Computed values

HSE06 run on Rb2KMoO3F3 in R3 finished: computed least direct gap = 5.54 eV
r2SCAN run on Na3VO4 (trisodium vanadate) in I-42m, #121 finished: formation energy = -2.29 eV/atom [expt.: Na3VO4 (phase not stated): formation enthalpy -1757.9 kJ/mol (298 K)]
r2SCAN+rVV10 run on B2 FeV finished: volume = 12.4 Å³/atom [expt.: volume 12.32 Å³/atom (diffraction)]
optB86b-vdW run on TaVC (tantalum vanadium carbide) in P3m1, #156 finished: density of states within about 0.2 eV of the Fermi level = 0.387 states/eV per atom, mean Fermi velocity = 2.560 10⁵ m/s
PBE run on Zn4Te3O in P-43m, #215 finished: energy of mixing from ZnTe and ZnO in the F-43m structure = 190.4 meV/atom
LDA run on VMoS2Se2 in P-6m2, #187, neutral missing vanadium atom, 24-atom host supercell finished: density of states within about 0.4 eV of the Fermi level = 0.448 states/eV per atom, net spin moment of the cell = 0.000 μB, largest spin moment on one atom = 0.000 μB
PBE run on UNb2B6 (uranium niobium boride) in P6/mmm, #191 finished: formation energy = -0.75 eV/atom
PBE run on CaPtTe in F-43m finished: density = 8.07 g/cm³, cohesive energy = 4.26 eV/atom, states at Fermi level = 0.04 per eV per atom
r2SCAN+rVV10 run on SrPbSe2 (strontium lead selenide) in R-3m, #166 finished: density = 6.30 g/cm³, energy above competing phases = 25 meV/atom, cohesive energy = 4.12 eV/atom
r2SCAN+rVV10 run on BaTl2 intermetallic in P63/mmc, #194 finished: density = 9.01 g/cm³, energy above competing phases = -72 meV/atom, cohesive energy = 2.84 eV/atom, states at Fermi level = 0.10 per eV per atom
r2SCAN+U run on Ca2FeO4 (calcium iron oxide) in P21/c, #14 finished: magnetic moment = 0.00 μB/atom
PBEsol run on Li5Mg3Pd5Ge5 (lithium magnesium palladium germanide) in R3m, #160 finished: volume = 15.3 Å³/atom
r2SCAN run on Ac2PtSi (actinium platinum silicide) in Fm-3m, #225 finished: volume = 28.1 Å³/atom
r2SCAN run on GdBe2B4O8(BO3) in Pna21 finished: density = 3.59 g/cm³, energy above competing phases = -18 meV/atom, cohesive energy = 6.76 eV/atom
PBE run on Ta4IrB4 (tantalum iridium boride) in C2/m, #12 finished: magnetic moment = 0.00 μB/atom
r2SCAN run on ZrVH4 (zirconium vanadium hydride) in P4/mmm, #123 finished: magnetic moment = 0.32 μB/atom
PBE run on FeCo2H2 (iron cobalt hydride) in P63/mmc, #194 finished: density = 7.93 g/cm³, energy above competing phases = 31 meV/atom, cohesive energy = 3.89 eV/atom, states at Fermi level = 0.56 per eV per atom
PBE run on In3PSb2 in Imm2 finished: formation energy = -0.14 eV/atom
mBJ run on β-cristobalite silicon dioxide in I-42d, #122 finished: electron effective mass = 0.65 m_e [expt.: SiO2 (amorphous): electron mass 0.5 m_e (film, tunnelling effective mass, thermally grown thin oxide, Fowler-Nordheim tunnelling)]
r2SCAN+U run on K3FeO4 in C2/c, #15 finished: formation energy = -1.42 eV/atom
PBE run on Cu2ZrSi (copper zirconium silicide) in Fm-3m, #225 finished: formation energy = -0.16 eV/atom
SevenNet-0 (machine-learned potential) run on rhombohedral Sb in R-3m, +2% biaxial strain in the (0001) plane, other dimensions held finished: lowest optical phonon at the zone centre (negative if imaginary) = 90.08 cm⁻¹
revPBE run on BAl2P2As in I-4m2, #119 finished: hole mass (harmonic mean over directions) = 0.298 m_e
r2SCAN run on BaMg2Sb2 (barium magnesium antimonide) in I4/mmm, #139 finished: density = 4.60 g/cm³, cohesive energy = 3.04 eV/atom [expt.: BaMg2Sb2 (Al2CaSi2 type, P-3m1): density 4.47 g/cm³ (X-ray density)]
PBEsol with the coupling to phonons run on WP (tungsten phosphide) in I41md, #109 finished: Sommerfeld coefficient γ = 4.41 mJ/(mol K²)
PBEsol run on TlYSe2 (thallium yttrium selenide) in R-3m, #166 finished: volume = 27.8 Å³/atom
PBEsol run on Ni3CdInS2 in R-3m finished: ratio of the highest to the lowest resistivity by direction = 1.57, phonon-limited resistivity at 300 K along the best direction = 19.24 μΩ cm, resistivity at 300 K of a square wire 8 nm wide = 39.4 μΩ cm
r2SCAN+D4 run on Nb3SeBr7 in P3m1, #156 finished: formation energy = -1.16 eV/atom
HSE06 run on NbOI3 in C2 finished: computed band gap = 1.53 eV
r2SCAN run on Li3FeF6 (lithium hexafluoroferrate(III)) in C2/m, #12 finished: magnetic moment = 0.00 μB/atom
PBEsol run on NbC in P-6m2 finished: volume = 11.3 Å³/atom [expt.: NbC (Fm-3m): volume 11.16 Å³/atom (diffraction)]
LDA run on CoNi7Ge4Si4 in Pm, -1% biaxial strain in the (010) plane finished: density of states within about 0.4 eV of the Fermi level = 0.311 states/eV per atom